tetragonal La₁₂Sc₈Al₁₁BO₄₈ (space group #82), site: La1 by an estimate of Ce³⁺'s light (PBEsol ΔSCF and a learned potential's force constants) → predicted Stokes shift ΔS of the Ce³⁺ activator 0.35 eV, estimated spectral width of each of the two luminescence bands of trivalent cerium at room temperature 260 meV
triclinic C₂₄H₃₂N₂O₄ (space group #2) by r2SCAN+rVV10 shifted to the HSE06 gap → refractive index extrapolated to infinite wavelength 1.75, optical permittivity ε_opt 3.06, index of refraction at 589 nm 1.81, birefringence Δn at long wavelengths 0.373, optical anisotropy Δn (589 nm) 0.442, constringence 16
orthorhombic MoReSe₄ (space group #59) by MS-PBEl → DOS near EF (about ±0.4 eV) 0.405 states/eV per atom
3C-carborundum (space group #216), C 1s level by hybrid DFT (HSE06) → electron binding energy with the valence band edge Ev taken as zero 280.80 eV
Tl3PbMn2Cl9 (space group P-3m1) by r2SCAN+U+rVV10 → electric field gradient Vzz at Pb -9.20 ×10²¹ V/m², η of the EFG at Pb 0.00, electric field gradient Vzz at Mn 0.43 ×10²¹ V/m², η of the EFG at Mn 0.00, magnitude of the Mn quadrupole coupling constant 3.44 MHz, position of the highest-frequency peak in the manganese NQR spectrum 1.03 MHz
CsK2IrO2 (space group Pnnm) by r2SCAN+rVV10 → electron effective mass 17.00 m_0
rhombohedral Pu₃PN₃ (space group #148) by DFT (r2SCAN) → electric field gradient Vzz at P -0.35 ×10²¹ V/m², η of the EFG at P 0.00, electric field gradient Vzz at N -0.57 ×10²¹ V/m², η of the EFG at N 0.91, magnitude of the N quadrupole coupling constant 0.284 MHz, position of the highest-frequency peak in the nitrogen NQR spectrum 0.277 MHz
orthorhombic YNbRh₂Sb₂ (space group #31) by DFT (r2SCAN) → enthalpy of formation -0.94 eV per atom
tetragonal SrPdAgAs₂ (space group #129) by PET-OMat-S (machine-learned potential) (remark: without LO-TO splitting) → highest Γ-point phonon frequency 203 cm⁻¹
cubic MgGa₃ (space group #221) by DFT (r2SCAN) → enthalpy of formation -0.04 eV per atom
Rb3In3RhO8 (space group R-3m) by hybrid DFT (HSE06) → calculated minimum direct band gap 1.57 eV
trigonal Ag₅Cu (space group #164), (11-20)-oriented surface, 8.5 Å film by HSE12s (remark: doubtful) → work function φ 4.05 eV